Simulation summary

crystal	space group	case	functional	remark	result
CoRbSe2	I-4m2, #119	-	PET-OMat-S (machine-learned potential)	-	lowest optical phonon at the zone centre (negative if imaginary) 78.14 cm⁻¹
double perovskite WMgBa2O6	Fm-3m, #225	-	a hybrid's calculation of manganese's light (HSE06 ΔSCF on r²SCAN+U's structure, scaled to measurement)	-	energy of Mn²⁺'s emission 1.71 eV
SnZr2Mg	P4/mmm, #123	-	DFT-PBEsol	-	elastic constant C13 75.18 GPa; elastic constant C33 132.7 GPa; elastic constant C44 79.71 GPa; Poisson's ratio (Hill average) 0.283; longitudinal speed of sound in a polycrystal 4.953 km/s; transverse speed of sound in a polycrystal 2.726 km/s
Ge3Se4O2	P1, #1	-2.4% biaxial strain in the (010) plane	evGW0@PBEsol	-	calculated smallest direct gap 2.697 eV
CoNiPd2	P4/mmm	-	DFT-r2SCAN	-	volume 13.0 Å³ per atom
ZnC2H6	P21/c, #14	-	r²SCAN+rVV10 shifted to the HSE06 gap	-	refractive index at long wavelengths 1.71; electronic permittivity 2.92; refractive index at 589 nm 1.74; birefringence at long wavelengths 0.087; birefringence at 589 nm 0.098; Abbe number 33
Zn2Na14S9	P-3, #147	-	DFT-r2SCAN	-	r2SCAN gap without the coupling 2.91 eV
LiCsSiP2	C2/m, #12	-	r²SCAN+rVV10 shifted to the HSE06 gap	-	refractive index at 589 nm (along b) 2.62; refractive index at 589 nm (at 34° from a) 2.64; refractive index at 589 nm (at 44° from c) 2.79
melt-quenched amorphous Fe60Y19Si7B14	-	-	DFT-r2SCAN	a learned potential made the glass	density 6.12 g/cm³
Ga3PdRu2	Cmmm, #65	-	DFT-r2SCAN	-	resistivity times mean free path along worst axis 24.1 ×10⁻¹⁶ Ω m²
monolayer HfSe3 stacked on monolayer HfSe2	-	-	HSE06 with r²SCAN's spin-orbit shift	-	calculated lower sheet's gap 1.132 eV; calculated upper sheet's gap 1.053 eV
Ac2BaK3O6	C2/m, #12	-	DFT-r2SCAN	-	calculated whole band gap of the insulating spin 4.15 eV